La2TiPd4Sb3 in P-4m2 was studied in r2SCAN, where its volume equals 22.1 Å³ per atom.
CdPtSn in #216 was studied in PBEsol, where its volume equals 21.3 Å³ per atom.
Measurements on KAgSe (P4/nmm) find a volume of 25.84 Å³/atom (diffraction). Within LDA, KAgSe in #194 is found to have a volume of 25.2 Å³ per atom.
Sr6AgPt in R-3 was studied in r2SCAN, where its volume equals 45.3 Å³ per atom.
LaPt4Zn6 in P-6m2 was studied in r2SCAN, where its volume equals 16.9 Å³ per atom.
Within r2SCAN+U+rVV10, Cu₅PtCl₁₂ in #12 is found to have a volume of 20.9 Å³ per atom.
Sc₂PtS in #63 was studied in r2SCAN, where its volume equals 18.5 Å³ per atom.
Ba₂MgPd₄Sn₃ in #115 was studied in r2SCAN, where its volume equals 24.3 Å³ per atom.
PdAg6 in R-3m was studied in r2SCAN, where its volume equals 17.0 Å³ per atom.
FeRhSb₆ in #12 was studied in r2SCAN, where its volume equals 24.8 Å³ per atom.
Within PBEsol, Sc5B in C2/m is found to have a volume of 21.0 Å³ per atom.
Cs2InSbI6 in R-3 was studied in r2SCAN+rVV10, where its volume equals 45.9 Å³ per atom.
Within r2SCAN, Mn₂NiAuN in #123 is found to have a volume of 12.4 Å³ per atom.
YNi4Sn in Cmmm was studied in HSE06, where its volume equals 15.0 Å³ per atom.
CoNi₃Se₂S₂ in #35 was studied in r2SCAN, where its volume equals 17.5 Å³ per atom.
Within r2SCAN, Mn₃Co₂Ga in #65 is found to have a volume of 12.5 Å³ per atom.
Li₃Zn₂SbO₆ in #12 was studied in r2SCAN, where its volume equals 9.6 Å³ per atom.
Experimentally, NiS (R3m) has a volume of 13.96 Å³/atom (diffraction). millerite (NiS) in R3m was studied in PBE+U, where its volume equals 17.9 Å³ per atom.
Within r2SCAN+rVV10, ScNi₂Pt₂Au in #44 is found to have a volume of 14.8 Å³ per atom.
Within r2SCAN, Ca₂LaTaO₆ in #7 is found to have a volume of 13.6 Å³ per atom.
Hg2PCl2 in C2/m was studied in WC, where its volume equals 23.5 Å³ per atom.
Sc₂SbSe in #166 was studied in MACE-MPA-0 (machine-learned potential), where its volume equals 23.0 Å³ per atom.
Within r2SCAN, Hf₅O₂N₅ in #8 is found to have a volume of 11.6 Å³ per atom.
Within PBEsol, NaScGeO₄ in #82 is found to have a volume of 16.2 Å³ per atom.
NaLuSiO₄ in #62 was studied in r2SCAN, where its volume equals 12.7 Å³ per atom.
Li₁₅Au₁₇ in #225 was studied in r2SCAN, where its volume equals 15.1 Å³ per atom.
NbP2Se7 in Pmc21 was studied in r2SCAN+rVV10, where its volume equals 26.3 Å³ per atom.
Within r2SCAN, ScPd₂Ag in #123 is found to have a volume of 16.2 Å³ per atom.
Within HSEsol, Nb₁₀W in #12 is found to have a volume of 17.2 Å³ per atom.
Mg₂Ni₃Al in #166 was studied in r2SCAN, where its volume equals 13.6 Å³ per atom.
Y₂HfGe₂ in #127 was studied in r2SCAN, where its volume equals 22.6 Å³ per atom.
Experimentally, C2N4O4S3 (C2/c) has a volume of 15.61 Å³/atom (293 K, diffraction). Within r2SCAN+D3(BJ), C₂N₄O₄S₃ in #15 is found to have a volume of 14.9 Å³ per atom.